With revPBE+D3, we obtain for chiral clathrate Ba$_6$Ge$_{25}$ a unit cell dimension a of 14.507 Å. Experiment gives it a = 14.563 Å (298 K, XRD).
Calculations on AsFCl2 in Cm (at 2 GPa) with rev-vdW-DF2 yield a unit cell dimension a of 5.774 Å, a lattice constant b of 10.23 Å, a lattice parameter c of 3.965 Å, a ρ of 3.111 g cm⁻³, a ⟨d$_{NN}$⟩ of 2.043 Å and a shortest Cl nearest-neighbour distance of 2.254 Å.
With r2SCAN meta-GGA, we obtain for Al$_4$CuAg$_2$Ir in No. 156 (+0.8% uniaxial strain along [11-20]) a unit cell dimension a of 4.219 Å, a lattice parameter c of 8.122 Å, a ρ of 7.641 g cm⁻³, a ⟨d$_{NN}$⟩ of 2.544 Å, a shortest Cu nearest-neighbour distance of 2.438 Å and a longest Cu bond length in the first coordination shell of 2.908 Å.
Calculations on hexagonal rhenium diboride with HSE06+D3 yield a unit cell dimension a of 2.862 Å and a lattice parameter c of 7.404 Å. When ReB2 (P63/mmc) is measured, a = 2.9, c = 7.478 Å (hexagonal, powder).
Calculations on UN in Fm-3m with DFT (PBEsol) yield a unit cell dimension a of 4.811 Å. In the lab, it shows a = 4.89 Å (rocksalt, 300 K).
With DFT (PBEsol), we obtain for Ni$_5$Zn in No. 65 (-3% uniaxial strain along [100]) a unit cell dimension a of 3.398 Å, a lattice constant b of 10.61 Å, a lattice parameter c of 3.539 Å, a ρ of 9.339 g cm⁻³, a ⟨d$_{NN}$⟩ of 2.427 Å and a shortest Ni nearest-neighbour distance of 2.407 Å.
With r2SCAN meta-GGA, we obtain for a Cd$_{Ga}$ center in corundum-type gallia (1 in 28) a unit cell dimension a of 5.008 Å, a lattice parameter c of 13.49 Å, an avg. dopant–NN distance (6 neighbors) of 2.189 Å and a lattice volume change on a per-atom basis of 1.312 %.
Calculations on Zn$_2$HgCdTe$_4$ in No. 6 (+1.2% biaxial strain in the (001) plane) with HSE06 hybrid DFT yield a unit cell dimension a of 7.483 Å, a lattice constant b of 4.532 Å, a lattice parameter c of 7.676 Å, a ρ of 6.086 g cm⁻³, a ⟨d$_{NN}$⟩ of 2.723 Å and a shortest Te nearest-neighbour distance of 2.682 Å.